Experiment gives Ni3Sb (Pmmn) a volume of 13.02 Å³/atom (diffraction). optPBE-vdW predicts that Ni3Sb (space group P63/mmc) has a mean atomic volume of 13.2 Å³ per atom.
DFT-PBEsol gives Nb3Pt2 (space group P63/mmc) a mean atomic volume of 18.9 Å³ per atom.
r2SCAN+rVV10 gives a disordered solid solution of Bi2Te2Se0.867S0.133 (space group R-3m, #166) a mean atomic volume of 32.9 Å³ per atom.
DFT (r2SCAN) gives LaAu2GaSi (space group P4/nmm, #129) a mean atomic volume of 20.1 Å³ per atom.
hybrid DFT (HSE06) gives SrZn2SiAs (space group I4mm, #107) a mean atomic volume of 20.5 Å³ per atom.
DFT-PBEsol gives In3Te2Se2 (space group R-3m) a mean atomic volume of 27.4 Å³ per atom.
PET-OMat-S (machine-learned potential) gives WCo2 (space group Immm) a mean atomic volume of 12.3 Å³ per atom.
hybrid DFT (HSE06) predicts that ordered Hg0.5Zn0.5S (space group Pna21, #33) ((001) in-plane biaxial strain of +1%) has a mean atomic volume of 23.0 Å³ per atom.